At the r²SCAN level, Ba₁₆Hf₁₅TeO₄₈ (space group No. 160) shows a volume per atom of 14.7 Å³ per atom. As measured, Sr2Ni(PO4)2 (P21/c) has a volume of 13.19 Å³/atom (298 K, diffraction). According to r2SCAN+U, Sr₂Ni(PO₄)₂ (space group No. 14) has a volume per atom of 13.4 Å³ per atom. At the PBEsol level, wurtsalt ZnZrN₂ ((0001) biaxial strain, ε = -1.5%) shows a volume per atom of 11.8 Å³ per atom. At the r2SCAN+rVV10 level, V₃Mo₅ (space group No. 123) (external pressure of 16 GPa) shows a volume per atom of 13.7 Å³ per atom. According to OFR2, RbYbSe₂ (space group No. 166) ((0001) biaxial strain, ε = +0.5%) has a volume per atom of 28.8 Å³ per atom. In the lab, C13H10N4O5 (C2) at ambient pressure shows a volume of 9.89 Å³/atom (120 K, diffraction). According to r2SCAN+D3(BJ)-ATM, C13H10N4O5 (space group C2) (at 1.5 GPa) has a volume per atom of 8.9 Å³ per atom. According to PBEsol, Ca2Pd2InSn3 (space group Cm) has a volume per atom of 22.4 Å³ per atom. At the r²SCAN level, ScTa₃O₆ (space group No. 189) shows a volume per atom of 11.9 Å³ per atom. At the r²SCAN level, MoNiP2 (space group P63/mmc) shows a volume per atom of 13.4 Å³ per atom. At the r²SCAN level, Ti₁₀CuSn₇ (space group No. 162) shows a volume per atom of 18.3 Å³ per atom. According to r²SCAN, U4Ru7Ge6 (space group Im-3m) has a volume per atom of 17.1 Å³ per atom. According to r²SCAN, ScMn₃Ni₈ (space group No. 156) has a volume per atom of 12.4 Å³ per atom. At the r²SCAN level, LaCu₆Al₅ (space group No. 70) shows a volume per atom of 14.8 Å³ per atom. According to PET-OMat-S (machine-learned potential), FeCo₄Pd (space group No. 10) has a volume per atom of 11.9 Å³ per atom. According to r2SCAN+rVV10, RbLiPbCl6 (space group P312) has a volume per atom of 30.0 Å³ per atom. Measurements on LaFeO3 (Pnma) find a volume of 12.10 Å³/atom (50 K, diffraction). At the r²SCAN level, cubic LaFeO3 (space group Pm-3m) shows a volume per atom of 11.8 Å³ per atom. At the r²SCAN level, ordered Sc₀.₂₅Ga₀.₇₅N (space group No. 8) shows a volume per atom of 12.1 Å³ per atom. In experiments on BaMgF4 (Cmc21), the volume is 14.43 Å³/atom (10 K, diffraction). According to r2SCAN, at 300 K with vibrations, BaMgF₄ (space group No. 36) has a volume per atom of 14.8 Å³ per atom. According to HSE06, Nb₂RuNi (space group No. 123) has a volume per atom of 14.7 Å³ per atom. According to r²SCAN, Li2MoTe3 (space group P-1) has a volume per atom of 27.6 Å³ per atom. At the HSE06+D3 level, CS₂ (space group No. 64) (external pressure of 3 GPa) shows a volume per atom of 21.5 Å³ per atom. According to r2SCAN+U, Mg₃VO₄ (space group No. 214) has a volume per atom of 9.5 Å³ per atom. Experimentally, Gd2O3 (Ia-3) has a volume of 15.70 Å³/atom (diffraction). At the PBEsol level, B-type Gd₂O₃ shows a volume per atom of 14.2 Å³ per atom. At the r²SCAN level, Ca3Pd2Zn9 (space group Immm) shows a volume per atom of 18.0 Å³ per atom.